First-principles data

Crystal; Symmetry; System; experiment; Theory; Remark; Result
MoMgN₂; P6₃/mmc; -; -; DFT-r2SCAN; -; "softest optical mode frequency at q = 0 (negative if unstable) 124.7 cm⁻¹; average linear thermal expansion coefficient at room temperature 5.369 ppm/°C; linear thermal expansivity normal to the c-axis at room temperature 5.139 ppm/°C; linear expansion coefficient α_∥c at room temperature 5.828 ppm/°C; Grüneisen constant γ at room temperature 1.480; isobaric heat capacity at room temperature 67.72 J/(mol K)"
RhPd6Pt5; Immm; -; -; DFT-r2SCAN; -; "hull distance 21 meV per atom; E_coh per atom 4.88 eV/atom; Fermi-level density of states 1.33 per eV per atom; bare electronic specific heat coefficient γ 37.7 mJ/(mol K²); calculated density 15.82 g/cm³; formation energy with SOC -0.019 eV/atom"
ScCoC2; P4/nmm; -; -; PBEsol+DMFT; -; electronic specific heat coefficient 1.592 mJ/(mol K²)
Ta3Co20B6; Fm-3m; -; -; DFT-r2SCAN; -; "hull distance 33 meV per atom; E_coh per atom 5.59 eV/atom; Fermi-level density of states 0.65 per eV per atom; bare electronic specific heat coefficient γ 44.4 mJ/(mol K²); calculated density 10.21 g/cm³; formation energy with SOC -0.229 eV/atom"
TaInO₄; Pnc2; -; -; DFT-r2SCAN; -; "entropy of lattice vibrations at 50 K 7.2 J/(mol K); entropy of lattice vibrations at 100 K 28.8 J/(mol K); entropy of lattice vibrations at 200 K 76.2 J/(mol K); entropy of lattice vibrations at 298 K 117.0 J/(mol K); entropy of lattice vibrations at 600 K 205.8 J/(mol K); entropy of lattice vibrations at 1000 K 279.0 J/(mol K)"
ReCl₃; R3̄m; -; heat capacity 92.4 J/(mol K) (298 K); r2SCAN+rVV10; -; "Cv (T = 50 K) 22.8 J/(mol K); Cv (T = 100 K) 52.4 J/(mol K); Cv (T = 200 K) 81.2 J/(mol K); Cv (T = 298 K) 90.4 J/(mol K); Cv (T = 600 K) 97.2 J/(mol K); Cv (T = 1000 K) 98.8 J/(mol K)"
MoS₂; P6₃/mmc; -; heat capacity 15.19 cal/(mol K) (hexagonal); r2SCAN+rVV10, quasi-harmonic to first order, at constant pressure, with the electrons' part, if any; relaxed again to a volume 9% larger than its try's; C_p(300 K) from r2SCAN 62.7 J/(mol K)
AlY₃N; Cmcm; -; -; DFT-r2SCAN; -; "hull distance 97 meV per atom; E_coh per atom 5.11 eV/atom; Fermi-level density of states 0.37 per eV per atom; bare electronic specific heat coefficient γ 4.35 mJ/(mol K²); calculated density 4.62 g/cm³"
TaInSe₄; C2/m; -; -; r2SCAN+rVV10; -; "hull distance 74 meV per atom; E_coh per atom 4.33 eV/atom; Fermi-level density of states 0.03 per eV per atom; bare electronic specific heat coefficient γ 0.48 mJ/(mol K²); calculated density 6.77 g/cm³; formation energy with SOC -0.695 eV/atom"
NiGeP₃; Cc; (010) facet, t_film = 5.3 Å; -; PBEsol+DMFT; -; electronic specific heat coefficient 7.930 mJ/(mol K²)
YFeSi; P-62m; -; -; DFT-r2SCAN; -; "hull distance 95 meV per atom; E_coh per atom 4.99 eV/atom; Fermi-level density of states 0.22 per eV per atom; bare electronic specific heat coefficient γ 1.56 mJ/(mol K²); calculated density 5.23 g/cm³"
Cu₂SrSb₂; P4/nmm; -; Sommerfeld coefficient 3.9 mJ/(mol K²) (below 3.5 K, by relaxation calorimetry, on a single crystal); DFT-r2SCAN; -; "hull distance 0.0 meV per atom; E_coh per atom 3.44 eV/atom; Fermi-level density of states 0.29 per eV per atom; bare electronic specific heat coefficient γ 3.40 mJ/(mol K²); calculated density 6.79 g/cm³; formation energy with SOC -0.501 eV/atom"
Y₉LaSi₈; P2₁; -; -; DFT-r2SCAN; -; "hull distance 11 meV per atom; E_coh per atom 5.19 eV/atom; Fermi-level density of states 0.69 per eV per atom; bare electronic specific heat coefficient γ 29.2 mJ/(mol K²); calculated density 4.51 g/cm³"
LaPd2InGa2; P-3m1; -; -; DFT-r2SCAN; -; "hull distance 71 meV per atom; E_coh per atom 4.09 eV/atom; Fermi-level density of states 0.57 per eV per atom; bare electronic specific heat coefficient γ 8.04 mJ/(mol K²); calculated density 8.29 g/cm³"
TaAgO₃; R3̄; -; -; DFT-r2SCAN; -; "Cv (T = 50 K) 29.5 J/(mol K); Cv (T = 100 K) 52.5 J/(mol K); Cv (T = 200 K) 82.0 J/(mol K); Cv (T = 298 K) 98.5 J/(mol K); Cv (T = 600 K) 116.5 J/(mol K); Cv (T = 1000 K) 121.5 J/(mol K)"
Ag₃Pd₂₀P₆; Fm3̄m; -; -; DFT-r2SCAN; -; "hull distance 0.0 meV per atom; E_coh per atom 4.27 eV/atom; Fermi-level density of states 0.39 per eV per atom; bare electronic specific heat coefficient γ 27.0 mJ/(mol K²); calculated density 10.05 g/cm³"